Simulation summary

Q: What does r2SCAN give for HfTi2In (space group P4/mmm)?
A: The hull distance is 14 meV per atom, the atomization energy per atom is 4.71 eV atom⁻¹, the Fermi-level density of states is 0.77 per eV per atom, the γ_band is 7.24 mJ/(mol K²), the crystal density is 8.32 g/cm^3 and the ΔH_f (incl. SOC) is -0.181 eV atom⁻¹.

Q: What does PBEsol give for Ga2O3 (space group R3m)?
A: The lowest zone-centre optic mode frequency (negative when imaginary) is 125.5 cm-1, the mean coefficient of linear thermal expansion at T = 300 K is 7.380 ppm/°C, the CTE perpendicular to c at 300 K is 3.499 ppm/°C, the linear thermal expansion coefficient parallel to the c axis at 300 K is 15.14 ppm/°C, the average Grüneisen parameter at 300 K is 1.447 and the constant-pressure heat capacity (Cp) at 300 K is 95.50 J/(mol K).
When Ga2O3 (C2/m) is measured, the linear thermal expansion coefficient is 3.65 10⁻⁶/K (295 K, powder X-ray diffraction), the linear thermal expansion coefficient is 7 10⁻⁶/K, the linear thermal expansion coefficient is 3.15 10⁻⁶/K (along c, 300 to 700 K) and the heat capacity is 92.15 J/(mol K) (298.15 K).

Task: estimate the r²SCAN+U result for Nb9MoO25 (space group C2).
Answer: heat capacity at 50 K and constant volume 91 J/(mol K), heat capacity at 100 K and constant volume 273 J/(mol K), heat capacity at 200 K and constant volume 532 J/(mol K), heat capacity at 298 K and constant volume 662 J/(mol K), heat capacity at 600 K and constant volume 805 J/(mol K) and heat capacity at 1000 K and constant volume 847 J/(mol K)

Q: What does PBEsol+DMFT give for Ni3Pt4Cu (space group P4/mmm) (+1% uniaxial strain along [001])?
A: The electronic heat capacity coefficient is 53.304 mJ/(mol K²).

Q: What does r²SCAN, harmonic, at constant volume give for Ca2Ta2O7 (space group Fd-3m) (element: Ca)?
A: The r²SCAN-calculated harmonic lattice heat capacity C_v at 298 K is 214 J/(mol K).

Task: estimate the r²SCAN+U result for BaSrMn2O5 (space group P4/mmm).
Answer: S_vib at 50 K 10.8 J/(mol K), S_vib at 100 K 45.0 J/(mol K), S_vib at 200 K 126.0 J/(mol K), S_vib at 298 K 193.5 J/(mol K), S_vib at 600 K 333.9 J/(mol K) and S_vib at 1000 K 445.5 J/(mol K)

Q: What does r2SCAN give for Sr3VO6 (space group Cmc2_1)?
A: The heat capacity at 50 K and constant volume is 47 J/(mol K), the heat capacity at 100 K and constant volume is 106 J/(mol K), the heat capacity at 200 K and constant volume is 172 J/(mol K), the heat capacity at 298 K and constant volume is 202 J/(mol K), the heat capacity at 600 K and constant volume is 234 J/(mol K) and the heat capacity at 1000 K and constant volume is 243 J/(mol K).

Task: estimate the r2SCAN result for Pd2SnGe (space group P2_1/c).
Answer: hull distance 5 meV per atom, atomization energy per atom 4.29 eV atom⁻¹, Fermi-level density of states 0.30 per eV per atom, γ_band 2.84 mJ/(mol K²), crystal density 9.43 g/cm^3 and ΔH_f (incl. SOC) -0.451 eV atom⁻¹

Q: What does r2SCAN give for Mg6Ga5 (space group C2/m)?
A: The hull distance is 124 meV per atom, the atomization energy per atom is 2.27 eV atom⁻¹, the Fermi-level density of states is 0.34 per eV per atom, the γ_band is 8.9 mJ/(mol K²) and the crystal density is 3.71 g/cm^3.

Task: estimate the r2SCAN result for LaGeSbO6 (space group P312).
Answer: S_vib at 50 K 12.6 J/(mol K), S_vib at 100 K 43.2 J/(mol K), S_vib at 200 K 108.9 J/(mol K), S_vib at 298 K 168.3 J/(mol K), S_vib at 600 K 300.6 J/(mol K) and S_vib at 1000 K 408.6 J/(mol K)

Q: What does r2SCAN give for BaAg2F8 (space group I-4)?
A: The heat capacity at 50 K and constant volume is 79 J/(mol K), the heat capacity at 100 K and constant volume is 142 J/(mol K), the heat capacity at 200 K and constant volume is 206 J/(mol K), the heat capacity at 298 K and constant volume is 234 J/(mol K), the heat capacity at 600 K and constant volume is 263 J/(mol K) and the heat capacity at 1000 K and constant volume is 270 J/(mol K).

Q: What does r²SCAN+DMFT at 600 K give for pseudobrookite-type trititanium pentoxide (Ti3O5) (double counting: following, bands: r2scan, kelvin: 600)?
A: The share of the density of states projected onto magnetic ions at the poorer gap edge in dynamical mean-field theory (0 if there is no gap or a wide band sets it) is 0.00 % and the electronic heat capacity coefficient by DMFT is 44.8 mJ/(mol K²).